Calculations on CaMn2Si2 (I4/mmm) with DFT-r2SCAN yield a net spin moment of 0.00 μB per atom.
With DFT-r2SCAN, we obtain for HfTaN (No. 129) a net spin moment of 0.00 μB per atom.
With rVV10, we obtain for ilmenite NiTiO3 (R-3) (remark: in its own antiferromagnetic order) a net spin moment of 0.00 μB per atom. As measured, it has a saturation moment per atom of 0.446 μB (in a saturating field, 1.5 K, pulsed-field magnetisation).
Calculations on zinc-blende gallium nitride (No. 216) with DFT-HSE06 yield a net spin moment of 0.00 μB per atom.